r²SCAN gives FeRhPt2 in Cmmm a field gradient Vzz (Fe) of -3.30 ×10²¹ V/m² and a field gradient Vzz (Rh) of 1.94 ×10²¹ V/m².

r2SCAN+U predicts that KCu₄MgV₃O₁₃ in P2₁/m has an energy above hull of 3 meV/atom and a density of 4.25 g/cm³.

PET-OMAD-S (machine-learned potential) gives Ge₃C₄ in C2/m a volume of 11 Å³ per atom.

HSE06 predicts that MgCoAs₂O₇ in P2₁/c has a computed least direct gap of 4.04 eV.

r²SCAN gives MnAsS in P2₁/c a volume of 19 Å³ per atom.

r²SCAN gives La₂GaN₃ in C2/c a strongest infrared line of 321 cm-1, a strongest infrared line's intensity of 1486 km/mol, a total infrared intensity of 9227 km/mol and a highest polar longitudinal frequency of 801 cm-1.

r²SCAN gives YScAg₂ in P4/mmm an interband ε2 (3 eV) of 7.0 and an interband ε2 (5 eV) of 5.8.

r²SCAN predicts that Sr₂CuPdO₄ in P4/mmm has a bulk over shear modulus of 1.75, a longitudinal sound speed of 5.92 km/s, a transverse sound speed of 3.37 km/s, a mean sound speed of 3.74 km/s, a Debye temperature of 467 K and a minimum lattice thermal conductivity of 1.2 W/(m K).

r²SCAN predicts that Ti3Ir on 3C-SiC(110) has an interface energy of 0.71 J/m².

r2SCAN+rVV10 predicts that Cs2RaI4 in C2/m has a field gradient Vzz (Cs) of 2.72 ×10²¹ V/m², a field gradient's asymmetry (Cs) of 0.55, a quadrupole coupling size (Cs) of 0.226 MHz, a highest NQR line (Cs) of 0.047 MHz, a field gradient Vzz (Ra) of 12.7 ×10²¹ V/m² and a field gradient's asymmetry (Ra) of 0.12.

r²SCAN predicts that Ag2Al2SeS3 in C2 has an elastic constant (C11) of 91.4 GPa, an elastic constant (C12) of 57.4 GPa, an elastic constant (C13) of 50.9 GPa, an elastic constant (C22) of 85.3 GPa, an elastic constant (C23) of 58.0 GPa and an elastic constant (C33) of 94.5 GPa.

r2SCAN+rVV10 predicts that C12H9ClN4O6 in P21 has an energy of formation of -0.2 eV per atom.

r²SCAN gives the (101) surface of Ti₄Co₅Ag in P4/mmm (11.7 Å thick) (remark: doubtful) a computed band gap of 0.0 eV.

r²SCAN predicts that Ag₃Sn in P-6m2 has a computed band gap of 0.0 eV. As measured, Ag3Sn (Pmmn) has a band gap of 0 eV (a metal, no gap).

r2SCAN+rVV10 predicts that glassy Al₁₀.₈Ta₉Hf₈La₇O₆₅.₂ (remark: a learned potential made the glass) has an electronic dielectric constant of 3.84 and a static dielectric constant of 17.0.

r²SCAN predicts that BaPd2P2 in P4/mmm has a percent change of axes for 1 percent of volume (a) of 0.26 and a percent change of axes for 1 percent of volume (c) of 0.49.

r2SCAN+U+rVV10 gives CuRhO₃ in P-1 a largest atomic moment of 0.63 μB, a magnetisation of 0.00 T and a lead of parallel spins over the best other order of -7 meV per magnetic atom.

HSE06+D3 gives Cu₂MgSiS₄ in I-42m a computed band gap of 3.2 eV. In the lab, Cu2MgSiS4 (Pmn21) shows a band gap of 3.2 eV (powder, UV/Vis/NIR diffuse reflectance).

r²SCAN gives Cu14AuGa in Amm2 a states at the Fermi level per eV per atom of its element (Cu 3d) of 0.10, a states at the Fermi level per eV per atom of its element (Au 5d) of 0.096, a states at the Fermi level per eV per atom of its element (Ga 4s) of 0.062 and a states at the Fermi level per eV per atom of its element (Ga 4p) of 0.48.

r²SCAN predicts that BaAg₂ in I4₁/amd has a resistivity times mean free path along worst axis of 31.5 ×10⁻¹⁶ Ω m².

r2SCAN+rVV10 predicts that Sc₄SbTe₃ in I4/mmm has a unscreened plasma energy of free electrons of 4.14 eV, a least unscreened plasma energy over polarisations of 2.82 eV, a lowest plasmon of 16.58 eV, a sunlight absorbed by an opaque piece of 57 %, a daylight through a 10 nm film of 56 % and a width of hyperbolic range of 0.00 eV.

r²SCAN gives La₆FeGa₂ in P-62m an electrons per atom (filled shells, Ga 4s) of 1.2, a band centre from the Fermi level (filled shells, Ga 4s) of -5.62 eV, an electrons per atom (filled shells, Ga 4p) of 2.2 and a band centre from the Fermi level (filled shells, Ga 4p) of -1.04 eV.

PBE gives pyrochlore KOs₂O₆ an energy of formation of -1.2 eV per atom.

r²SCAN gives Mg4Pt5Zn in P4/mmm (remark: metallic, and in good metals electrons carry most of the heat) a bulk over shear modulus of 2.13, a longitudinal sound speed of 4.39 km/s, a transverse sound speed of 2.36 km/s, a mean sound speed of 2.63 km/s, a Debye temperature of 316 K and a minimum lattice thermal conductivity of 0.83 W/(m K).